NiIr3Si2 (space group P-4m2) by DFT-r2SCAN => volume 14.2 Å³ per atom
La₃Mn₂O₇ (space group I4/mmm) by DFT-r2SCAN => volume 13.2 Å³ per atom
Heusler TaCo₂Al by PET-OMat-S (machine-learned potential) => volume 13.1 Å³ per atom
YAl₃O₆ (space group R3), uniaxial [0001] strain of +0.75% by WC => volume 9.7 Å³ per atom
YRu (space group P6₃/mmc) by DFT-HSE06 => volume 22.8 Å³ per atom
Mg₃ZnSe₂S₂ (space group Cmm2), superlattice period 1 + 1 by DFT-HSE06 => volume 23.6 Å³ per atom
C₇H₁₁N₃O (space group P2₁/m) by r2SCAN+rVV10 => volume 8.6 Å³ per atom [expt.: volume = 9.08 Å³/atom (123 K, diffraction)]
hexagonal lanthanum chloride by r2SCAN+rVV10 => volume 26.3 Å³ per atom
Sc₃Mg₄Ag (space group P4/mmm) by DFT-r2SCAN => volume 21.9 Å³ per atom
Cd₃ZnTe₂S₂ (space group Pmm2) by DFT-r2SCAN => volume 28.3 Å³ per atom
WRuPd (space group Cmcm) by DFT-r2SCAN => volume 14.7 Å³ per atom
Sc₂CO (space group R3̄m) by DFT-r2SCAN => volume 12.0 Å³ per atom